Simulation summary

Ru2NiCuAl4 (#107), (100) facet, 4.0 Å film by GGA-PBEsol -> work function Φ 4.84 eV
BiCu2F8 (I222) by r²SCAN+U -> m(Bi) -0.13 Bohr magnetons, m(Cu) 0.76 Bohr magnetons
ordered Sr0.5Ca0.5Te (#166), holes by HSE06+SOC -> thermopower S with 1e+18 carriers/cm³ at 900 K 598 uV/K, thermopower S with 1e+19 carriers/cm³ at 900 K 401 uV/K, thermopower S with 1e+20 carriers/cm³ at 900 K 212 uV/K, thermopower S with 1e+21 carriers/cm³ at 900 K 73 uV/K
KBaP (F-43m), -2.4% biaxial strain in the (110) plane by DFT-LDA -> theoretical lowest direct bandgap 1.756 eV
Cu2NiIrO6 (#1) by r²SCAN+U -> electron occupation of the 2p subshell per oxygen atom 5.0, VBM-referenced center of mass of the occupied O 2p partial DOS -3.80 eV
Ru6Ga5Al (Cmmm) by r2SCAN meta-GGA -> electron occupation of the 3p subshell per aluminum atom 1.9, mean energy of the filled aluminum 3p states measured from the Fermi level -3.94 eV
Na4TiSe4 (#15) by r²SCAN+rVV10 -> V/N 24.8 A^3/atom [observed: volume = 25.60 Å³/atom (diffraction)]
Sc2GaGe2 (#71) by r2SCAN meta-GGA -> Vzz at the Sc nucleus -1.26 ×10²¹ V/m², Sc-site field-gradient asymmetry parameter 0.58, size of the Sc NMR quadrupolar coupling CQ 6.71 MHz, highest pure quadrupole resonance frequency of scandium 1.39 MHz, Vzz at the Ga nucleus 6.55 ×10²¹ V/m², Ga-site field-gradient asymmetry parameter 0.99